DFT results

[a Pourbaix diagram (r²SCAN, with tabulated energies of ions and oxides)] Th2S3-type dititanium trioxide, pH: 7: ΔG_pbx (pH 7, 1.23 V) = 0.71 eV atom⁻¹, dissolved plus gaseous atom fraction on an O- and H-free basis (pH = 7, E = 1.23 V) = 0.00 %, Pilling–Bedworth ratio for the O-containing solids formed at pH 7 and 1.23 V = 1.4